Simulation summary

Task: estimate the r²SCAN result for NaPt [P-6m2].
Answer: volume 16.5 Å³/atom

Task: estimate the r²SCAN+rVV10 result for CaMn2Bi2 [#164] (at 300 K).
Answer: cubic forces at classical thermal displacements percent of harmonic 24, four phonon percent of heat carrying phonons scattering 19 and tunnelling percent of conductivity 1

Task: estimate the r²SCAN result for Y2RhIn3 [#25].
Answer: interband ε2 (3 eV) 14 and interband ε2 (5 eV) 7.6

Q: What does r²SCAN+rVV10 give for the Ti5Ni3(110) surface [#123] (10.5 Å film)?
A: The surface energy is 2.22 J/m2.

Q: What does r²SCAN give for the (01-15) surface of Ti4CN3 [R-3m] (ending in Ti over N, Ti and C)?
A: The work function is 3.27 eV.

Q: What does r²SCAN give for K3EuSi2O7 [P63/mmc]?
A: The site moments (Eu) is 5.92 μB.

Task: estimate the r²SCAN result for La2Co2Br [P-6m2].
Answer: electrons per atom (filled shells, Br 4p) 5.4 and band centre from the Fermi level (filled shells, Br 4p) -5.89 eV

Task: estimate the r²SCAN+U+rVV10 result for FeOCl [#59].
Answer: volume 16.4 Å³/atom
Measurements on it find a volume of 16.47 Å³/atom (diffraction).

Q: What does r²SCAN with the coupling to phonons give for LuBeGe [#187]?
A: The Sommerfeld coefficient γ in r2SCAN is 3.06 mJ/(mol K²).

Q: What does r²SCAN give for PrRu4P12 [Im-3]?
A: The nearest neighbours (P–P) is 2.29 Å, the nearest neighbours (Ru–P) is 2.36 Å and the nearest neighbours (Pr–P) is 3.12 Å.

Q: What does r²SCAN give for NaLaScSbO6 [#7]?
A: The field gradient Vzz (Sb) is -0.92 ×10²¹ V/m², the field gradient's asymmetry (Sb) is 0.89, the quadrupole coupling size (Sb) is 12.1 MHz and the highest NQR line (Sb) is 3.25 MHz.

Task: estimate the r²SCAN result for NdAuO3 [#57].
Answer: hole mass (along b) 1.1 m_e, hole mass (along c) 1.2 m_e and hole mass (along a) 10 m_e

Q: What does r²SCAN+rVV10 give for K2MgSnTe4 [#121]?
A: The distance to the next valence band is 0.05 eV.

Task: estimate the r²SCAN+rVV10 result for hexagonal Ru2B3(10-12)/tetragonal TaO2(110).
Answer: work of separation 2.64 J/m² and shortest distance across 2.01 Å

Task: estimate the r²SCAN result for HfNb2Au [#99].
Answer: states at the Fermi level 0.83 per eV per atom

Q: What does r²SCAN+rVV10 with HSE06 band edges give for a hexagonal InGaO3(0001)/rhombohedral CaPtF6(01-12) heterostructure?
A: The valence offset (film less substrate) is 2.03 eV and the conduction offset (film less substrate) is 0.677 eV.

Task: estimate the r²SCAN and r²SCAN+rVV10 result for SiSeS [#46] (remark: signs depend on the cell's orientation).
Answer: Pockels coefficient (r33) 0.52 pm/V, Pockels coefficient (r23) 0.49 pm/V, Pockels coefficient (r42) 0.27 pm/V, Pockels coefficient (r13) 0.10 pm/V and Pockels coefficient (r51) 0.07 pm/V

Q: What does r²SCAN give for Mo4Rh5Zn [P4/mmm] (remark: metallic, and in good metals electrons carry most of the heat)?
A: The bulk over shear modulus is 1.91, the longitudinal sound speed is 6.33 km/s, the transverse sound speed is 3.51 km/s, the mean sound speed is 3.91 km/s, the Debye temperature is 480 K and the minimum lattice thermal conductivity is 1.3 W/(m K).

Q: What does HSE06 + spin-orbit coupling give for mobile electrons in cubic Pb2MgWO6?
A: The Seebeck coefficient at 600 K (doping 1e+18 per cm³) is -702 μV/K, the Seebeck coefficient at 600 K (doping 1e+19 per cm³) is -504 μV/K, the Seebeck coefficient at 600 K (doping 1e+20 per cm³) is -311 μV/K and the Seebeck coefficient at 600 K (doping 1e+21 per cm³) is -148 μV/K.

Task: estimate the HSE result for the C12H10N2O4SZn(010) surface [#15] (2 O termination above S, 2 O, half a layer of H, Zn, C2H2, C2N2 and C4H2, from the bulk band edges).
Answer: surface electron affinity 5.98 eV

Q: What does r²SCAN+rVV10 give for β-Ba2TiO4(10-1)/ferroelectric orthorhombic ZrO2(110)?
A: The work of separation is 1.86 J/m², the shortest distance across is 2.09 Å and the interface dipole is -0.62 eV.

Task: estimate the r²SCAN+rVV10 result for ordered BaSb1.5As0.5 [#6].
Answer: magnetic moment 0.00 μB/atom

Task: estimate the r²SCAN result for Li4Sc3PuSe8 [#166].
Answer: electrons per atom (filled shells, Sc 3d) 1.6, electrons per atom (filled shells, Pu 6d) 2.2, electrons per atom (filled shells, Pu 5f) 5.3, band centre from the valence band top (filled shells, Pu 5f) -0.72 eV, electrons per atom (filled shells, Se 4p) 4.8 and band centre from the valence band top (filled shells, Se 4p) -2.94 eV

Task: estimate the r²SCAN result for half-Heusler ScAuSn [#216] (at 600 K).
Answer: frequency below which heat is carried in 100 nm grains (50%) 56 cm-1 and frequency below which heat is carried in 100 nm grains (90%) 129 cm-1